Compound & Space group & System & Functional & Remark & Result & experiment \\
\hline
trigonal Hg$_{2}$SeTe & P3m1 & uniaxially strained by -1.2% along [11-20] & Stillinger-Weber (force field) & - & strain energy 0.618 meV per atom; uniaxial stress (+ tensile, − compressive) -0.527 GPa & - \\
Al$_{8}$Ga$_{22}$In$_{6}$N$_{36}$:Hg & - & - & VASP (HSE06 on PBE+U geometries) & - & capture barrier for holes 0.315 eV; E$_{em}$ 1.79 eV & - \\
c-BP & - & under biaxial strain of +2.4% in the (001) plane & PBEsol+D3(BJ) & - & electron band mass 0.31 m_e & unstrained BP (zincblende, F-43m): electron mass 0.67 m_e (300 K) \\
cubic PdSnTe & F-43m & - & DFT (r2SCAN) & - & total magnetic moment per atom 0.00 μ_B/atom & - \\
Pt3B & P63/mcm & - & DFT (r2SCAN) & - & density 18.22 g/cm³; cohesive energy 6.03 eV atom⁻¹; density of states at the Fermi energy 0.33 per eV per atom & - \\
Na2GeSeCl2 & P21/m & - & r²SCAN+rVV10 & - & electron band mass 0.26 m_e & - \\
orthorhombic Mg$_{2}$Cd & Cmcm & - & DFT-PBE & - & atomic volume 21.7 A^3/atom & - \\
tetragonal HfTi$_{2}$N$_{3}$ & I4/mmm & - & PET-OMat-S (machine-learned potential) & - & lowest ω$_{opt}$(Γ) (< 0 if imaginary) 152.4 1/cm & - \\
orthorhombic OsC$_{2}$ & Pmmn & - & r²SCAN+rVV10 & doubtful: it includes the strain energy of another functional's geometry & heat of formation 1.00 eV atom⁻¹ & - \\
trigonal B$_{2}$NP & P3m1 & - & RPBE & - & calculated minimum direct band gap 0.849 eV & - \\
cubic ScTiO$_{3}$ & Pm-3m & under an applied pressure of 4 GPa & DFT (LDA) & - & mean density of states in a window of roughly ±0.2 eV centred on E$_{F}$ 0.468 states/eV per atom & - \\
tetragonal CaNi$_{4}$Zn$_{2}$ & P4$_{2}$/mnm & pH: 7 & a Pourbaix diagram (r²SCAN, with tabulated energies of ions and oxides) & - & energy above the Pourbaix hull at pH = 7 and E = 0 V 0.90 eV atom⁻¹; dissolved plus gaseous atom fraction on an O- and H-free basis (pH = 7, E = 0 V) 43 %; Pilling–Bedworth ratio for the O-containing solids formed at pH 7 and 0 V 0.0 & - \\
cubic MgAg$_{6}$Sn & Fm-3m & - & DFT (r2SCAN) & - & flat-surface absorptance averaged over the solar spectrum 16 %; Q$_{LSP}$ (−ε′/ε″) at 633 nm 2.45; reflectance at 633 nm 85 %; luminous transmittance in daylight (10 nm film) 35 %; reflectance difference between polarizations at 633 nm 0 points; ratio of the second-largest to the largest principal plasma energy 1 & - \\
rhombohedral NaNbN$_{2}$ & R-3m & - & SCAN & - & electron band mass 0.63 m_e & - \\
rhombohedral KSmO$_{2}$ & R-3m & - & hybrid DFT (HSE06) & 4f moments left out & total magnetic moment per atom 0.00 μ_B/atom & - \\
cubic Ag$_{13}$OsO$_{6}$ & Fm-3c & - & DFT (r2SCAN) & - & density 9.75 g/cm³; energy above the lowest-energy combination of other phases -22 meV per atom; cohesive energy 3.45 eV atom⁻¹; density of states at the Fermi energy 0.26 per eV per atom & - \\